First-principles data

monoclinic Ni₂Cu₄Sn₇Sb in Pm / PBEsol+DMFT / Sommerfeld coefficient 13.09 mJ/(mol K²)
orthorhombic NaAlP₂S₆ in Fdd2 / DFT-r2SCAN / molar heat capacity at constant volume at 50 K 46 J/(mol K) / molar heat capacity at constant volume at 100 K 110 J/(mol K) / molar heat capacity at constant volume at 200 K 180 J/(mol K) / molar heat capacity at constant volume at 298 K 210 J/(mol K) / molar heat capacity at constant volume at 600 K 238 J/(mol K) / molar heat capacity at constant volume at 1000 K 245 J/(mol K)
TbOsB4 in Pbam / DFT-r2SCAN (remark: 4f levels left out) / energy above hull (E_hull) 0.0 meV/atom / electronic DOS g(E_F) 0.13 per eV per atom / unrenormalised electronic heat capacity coefficient 1.92 mJ/(mol K²) / D_calc 10.59 g/cm^3 / spin-orbit-corrected formation energy per atom -0.634 eV/atom
defect chalcopyrite zinc aluminum selenide (ZnAl2Se4) / DFT-r2SCAN / average atomic volume at 300 K 24.40 Å³/atom / ρ(300 K) 4.23 g/cm^3 / bulk modulus without zero-point or thermal effects 45 GPa / bulk modulus K at T = 0 K 44 GPa / bulk modulus K at T = 300 K 43 GPa / constant-pressure heat capacity at 300 K 160.3 J/(mol K); vs experimental value: volume 23.58 Å³/atom (diffraction), density 4.37 g/cm³ (chalcopyrite type), bulk modulus 43.7 GPa (defect chalcopyrite, second-order Birch-Murnaghan fit, high-pressure X-ray diffraction)
amorphous Ca68Zr20B7Mg5 / DFT-r2SCAN (remark: a learned potential made the glass; the alloy has partly unmixed) / vibrational contribution to the entropy at 300 K 4.73 k_B per atom / vibrational zero-point energy 27.3 meV/atom
KAl2(PO4)2(OH)·4H2O in Pba2 / r2SCAN+rVV10 / lattice vibrational entropy at 50 K 16 J/(mol K) / lattice vibrational entropy at 100 K 73 J/(mol K) / lattice vibrational entropy at 200 K 202 J/(mol K) / lattice vibrational entropy at 298 K 327 J/(mol K) / lattice vibrational entropy at 600 K 624 J/(mol K) / lattice vibrational entropy at 1000 K 896 J/(mol K)
Sr5MnS6 in C2/m / r2SCAN+rVV10 / lattice vibrational entropy at 50 K 46 J/(mol K) / lattice vibrational entropy at 100 K 145 J/(mol K) / lattice vibrational entropy at 200 K 308 J/(mol K) / lattice vibrational entropy at 298 K 418 J/(mol K) / lattice vibrational entropy at 600 K 620 J/(mol K) / lattice vibrational entropy at 1000 K 772 J/(mol K)
tetragonal La₂Zn₅Al₃ in P4̄m2 / DFT-r2SCAN / energy above hull (E_hull) 48 meV/atom / E_coh per atom 3.03 eV/atom / electronic DOS g(E_F) 0.40 per eV per atom / unrenormalised electronic heat capacity coefficient 9.4 mJ/(mol K²) / D_calc 5.72 g/cm^3
3R-MoS2 in R3m / r2SCAN+rVV10 / molar heat capacity at constant volume at 50 K 6.9 J/(mol K) / molar heat capacity at constant volume at 100 K 24.0 J/(mol K) / molar heat capacity at constant volume at 200 K 51.3 J/(mol K) / molar heat capacity at constant volume at 298 K 62.4 J/(mol K) / molar heat capacity at constant volume at 600 K 71.4 J/(mol K) / molar heat capacity at constant volume at 1000 K 73.5 J/(mol K); vs experimental value: MoS2 (P63/mmc): heat capacity 63.6 J/(mol K) (298.15 K, evaluated compilation)
tetragonal Ta₂Pd in P4/nmm / PBEsol+DMFT / Sommerfeld coefficient 5.598 mJ/(mol K²)
monoclinic SrPtAg in P2₁/c / DFT-r2SCAN / energy above hull (E_hull) 62 meV/atom / E_coh per atom 4.02 eV/atom / electronic DOS g(E_F) 0.25 per eV per atom / unrenormalised electronic heat capacity coefficient 1.80 mJ/(mol K²) / D_calc 9.15 g/cm^3 / spin-orbit-corrected formation energy per atom -0.539 eV/atom
triclinic Nb₄NiPdS₈ in P1̄ / PBEsol+DMFT / Sommerfeld coefficient 29.83 mJ/(mol K²)
TiNb5Mn6 in Immm / DFT-r2SCAN / E_coh per atom 4.70 eV/atom / electronic DOS g(E_F) 0.33 per eV per atom / unrenormalised electronic heat capacity coefficient 9.2 mJ/(mol K²) / D_calc 8.33 g/cm^3
tetragonal Ba₂ZnGa₄Al₃ in P4̄m2 / DFT-r2SCAN / energy above hull (E_hull) 18 meV/atom / E_coh per atom 3.18 eV/atom / electronic DOS g(E_F) 0.33 per eV per atom / unrenormalised electronic heat capacity coefficient 7.8 mJ/(mol K²) / D_calc 5.16 g/cm^3
trigonal Nb₂W₂CN₃ in P3m1 / PBEsol+DMFT / Sommerfeld coefficient 5.272 mJ/(mol K²)
Pt3Au2, (0001) film, about 12 Å thick ({111} on the underlying cubic axes), with Pd for the outermost Pt / PBEsol+DMFT / Sommerfeld coefficient 9.970 mJ/(mol K²)
ZnAl2SnO6 in Cm / PET-MAD, harmonic, at constant volume, on a structure that the potential relaxed and DFT didn't / harmonic heat capacity at 298 K by a learned potential 177 J/(mol K)
Ir2ZnB2 in I4/mmm / DFT-r2SCAN / energy above hull (E_hull) 0.0 meV/atom / E_coh per atom 5.97 eV/atom / electronic DOS g(E_F) 0.13 per eV per atom / unrenormalised electronic heat capacity coefficient 1.55 mJ/(mol K²) / D_calc 14.1 g/cm^3 / spin-orbit-corrected formation energy per atom -0.337 eV/atom
orthorhombic Hf₂VFeAl₂ in Amm2 / DFT-r2SCAN / energy above hull (E_hull) 54 meV/atom / E_coh per atom 5.22 eV/atom / electronic DOS g(E_F) 0.69 per eV per atom / unrenormalised electronic heat capacity coefficient 9.78 mJ/(mol K²) / D_calc 8.77 g/cm^3 / spin-orbit-corrected formation energy per atom -0.346 eV/atom
Ta4FeGe3 in I4/mcm / DFT-r2SCAN / energy above hull (E_hull) 41 meV/atom / E_coh per atom 6.33 eV/atom / electronic DOS g(E_F) 0.42 per eV per atom / unrenormalised electronic heat capacity coefficient 7.84 mJ/(mol K²) / D_calc 13.18 g/cm^3 / spin-orbit-corrected formation energy per atom -0.321 eV/atom
tetragonal CrIr₂Rh in I4̄m2 / PBEsol+DMFT / Sommerfeld coefficient 24.448 mJ/(mol K²)
monoclinic MgPd₄Sn in C2/m / DFT-r2SCAN / energy above hull (E_hull) 93 meV/atom / E_coh per atom 4.08 eV/atom / electronic DOS g(E_F) 0.37 per eV per atom / unrenormalised electronic heat capacity coefficient 5.22 mJ/(mol K²) / D_calc 9.83 g/cm^3 / spin-orbit-corrected formation energy per atom -0.517 eV/atom
monoclinic Mg₃Ni₂In₄ in C2/m / DFT-r2SCAN / energy above hull (E_hull) 77 meV/atom / E_coh per atom 2.78 eV/atom / electronic DOS g(E_F) 0.40 per eV per atom / unrenormalised electronic heat capacity coefficient 8.37 mJ/(mol K²) / D_calc 5.99 g/cm^3
rhombohedral Ti₂SnC (titanium tin carbide) in R3̄m / DFT-r2SCAN / energy above hull (E_hull) 50 meV/atom / E_coh per atom 5.81 eV/atom / electronic DOS g(E_F) 0.56 per eV per atom / unrenormalised electronic heat capacity coefficient 5.24 mJ/(mol K²) / D_calc 6.23 g/cm^3 / spin-orbit-corrected formation energy per atom -0.750 eV/atom; vs experimental value: Ti2SnC (P63/mmc): density 6.36 g/cm³
orthorhombic Zr₂TaNbGe₂ in Immm / DFT-r2SCAN / energy above hull (E_hull) 0.0 meV/atom / E_coh per atom 6.34 eV/atom / electronic DOS g(E_F) 0.43 per eV per atom / unrenormalised electronic heat capacity coefficient 6.06 mJ/(mol K²) / D_calc 8.94 g/cm^3 / spin-orbit-corrected formation energy per atom -0.747 eV/atom
tetragonal FrHgBr₂Cl in P4/mmm / r2SCAN+rVV10 / energy above hull (E_hull) 18 meV/atom / electronic DOS g(E_F) 0.09 per eV per atom / unrenormalised electronic heat capacity coefficient 1.05 mJ/(mol K²) / D_calc 6.24 g/cm^3 / spin-orbit-corrected formation energy per atom -1.250 eV/atom
triclinic La₆CrGe₂S₁₄ in P1 / DFT-r2SCAN / molar heat capacity at constant volume at 50 K 147 J/(mol K) / molar heat capacity at constant volume at 100 K 329 J/(mol K) / molar heat capacity at constant volume at 200 K 481 J/(mol K) / molar heat capacity at constant volume at 298 K 527 J/(mol K) / molar heat capacity at constant volume at 600 K 561 J/(mol K) / molar heat capacity at constant volume at 1000 K 568 J/(mol K)
tetragonal LaIrPtSn₂ in P4/nmm / DFT-r2SCAN / energy above hull (E_hull) 23 meV/atom / E_coh per atom 5.47 eV/atom / electronic DOS g(E_F) 0.56 per eV per atom / unrenormalised electronic heat capacity coefficient 6.60 mJ/(mol K²) / D_calc 11.3 g/cm^3 / spin-orbit-corrected formation energy per atom -0.797 eV/atom
a-Ti₁₅.₂Ta₇.₉Ge₆.₃Nb₂.₂O₆₈.₄ / r2SCAN+rVV10 (remark: a learned potential made the glass) / vibrational contribution to the entropy at 300 K 2.21 k_B per atom / vibrational zero-point energy 75.0 meV/atom
orthorhombic Co₅Ir in Cmmm / DFT-r2SCAN / E_coh per atom 5.11 eV/atom / electronic DOS g(E_F) 0.77 per eV per atom / unrenormalised electronic heat capacity coefficient 10.92 mJ/(mol K²) / D_calc 11.59 g/cm^3 / spin-orbit-corrected formation energy per atom 0.019 eV/atom
monoclinic MnHC₂O₃ in P2₁/c / DFT-r2SCAN / molar heat capacity at constant volume at 50 K 18.2 J/(mol K) / molar heat capacity at constant volume at 100 K 45.5 J/(mol K) / molar heat capacity at constant volume at 200 K 79.8 J/(mol K) / molar heat capacity at constant volume at 298 K 102.2 J/(mol K) / molar heat capacity at constant volume at 600 K 137.2 J/(mol K) / molar heat capacity at constant volume at 1000 K 154.7 J/(mol K)
triclinic La₂Ru₂In₃ in P1̄ / DFT-r2SCAN / energy above hull (E_hull) 46 meV/atom / E_coh per atom 4.41 eV/atom / electronic DOS g(E_F) 0.33 per eV per atom / unrenormalised electronic heat capacity coefficient 5.39 mJ/(mol K²) / D_calc 8.34 g/cm^3